DFT results

1. TiMg2B6 (P6/mmm, no. 191): PBEsol with the coupling to phonons electronic specific heat coefficient γ 6.17 mJ/(mol K²)
2. K4SiGeP4 (I222, no. 23), under uniaxial strain of +2% in the [001] direction, other dimensions fixed: HSE calculated VBM–CBM gap 1.85 eV
3. Sr2AlO4 (I4/mmm): r²SCAN net magnetization 0.13 T, spin polarisation P(E_F) -99 %
4. Sn8AgPd2 (C2/m, no. 12): r²SCAN average QTAIM charge of Pd -0.75 e, average QTAIM charge of Ag -0.25 e, average QTAIM charge of Sn 0.22 e
5. Zn8VZr3 (R3m, no. 160): r²SCAN free-carrier plasma frequency 2.45 eV, √⟨v_F²⟩ 3.25 ×10⁵ m/s, interconnect figure of merit ρλ 28.8 ×10⁻¹⁶ Ω m², minimum plasma frequency 2.28 eV, plasma frequency along the direction where it is highest 2.54 eV, resistivity × MFP along the best axis 26.7 ×10⁻¹⁶ Ω m²
6. Ba3VO6 (Cmc21): r²SCAN heat of formation -2.81 eV atom⁻¹
7. OsLuSr2O6 (P21/c, no. 14): r²SCAN Weiss temperature -291 K
8. P-31m Ta2N (0001)/Fd-3m HfMo2 (111) junction: r2SCAN+rVV10 work of separation 6.67 J m-2, shortest interatomic distance across the interface 2.73 Å, contact potential V_c 0.114 eV
9. LiMgAlF6 (P321): an optimally tuned hybrid calculated VBM–CBM gap 14.33 eV
10. Sc4CS3 (I4/mmm): r²SCAN modulus of elasticity in shear 80.2 GPa, E 194 GPa, Poisson's ratio ν 0.21, crystallographic density D_x 3.60 g/cc, hydrostatic bulk modulus 111 GPa, universal anisotropy 0.28
11. ScZn2 (P-62m), neutral Zn vacancy (next to 3 Sc and 6 Zn), 27-atom cell: r²SCAN average outward displacement of the defect's nearest neighbors -0.079 Å, largest displacement magnitude among host-lattice atoms 0.099 Å
12. Ni8La2P (Amm2, no. 38): r²SCAN heat of formation -0.45 eV atom⁻¹
13. Pd8TiSb2 (C2/m, no. 12): r²SCAN unscreened Drude plasma energy 3.29 eV, lowest of the three principal unscreened plasma energies 2.58 eV, percentage of solar radiation absorbed by an opaque slab 39 %, visible transmittance T_vis at a film thickness of 10 nm 17 %, bandwidth of hyperbolic dispersion 0.00 eV, ⟨ε_2^inter⟩ (800–2500 nm) 44
14. PbS (Pnma, no. 62): r2SCAN+rVV10 shifted to the HSE06 gap calculated excess of the optical onset over the energy gap 0.14 eV, threshold energy for direct absorption of 10 per micrometer 2.25 eV, linear absorption coefficient (direct transitions, 589 nm) 4.5 per μm, η_max of an ideal 0.5 μm thick solar cell (direct transitions only) 23.9 %
15. ThOTe (P4/nmm, no. 129): HSE (remark: it relaxed far from the starting structure) a 4.016 Å, unit-cell parameter c 9.094 Å; vs measured: a = 4.128, c = 7.558 Å (diffraction)
16. AgCaSr3 (Cm, no. 8): r²SCAN crystallographic density D_x 3.12 g/cc